Simulation summary

Q: What does PBEsol give for PdAgSnSb [P3m1]?
A: The bulk modulus is 89 GPa.

Q: What does r2SCAN give for half-Heusler ScNiSb?
A: The bulk modulus is 113 GPa.

In the lab, RuAl (Pm-3m) shows a bulk modulus of 208 GPa (polycrystal, experimental column of Table 8).
Task: estimate the PBEsol result for B2 ruthenium monoaluminide [Pm3̄m].
Answer: bulk modulus 221 GPa

Task: estimate the CHGNet 0.3.0 (machine-learned potential) result for rock salt scandium monoarsenide.
Answer: bulk modulus 78 GPa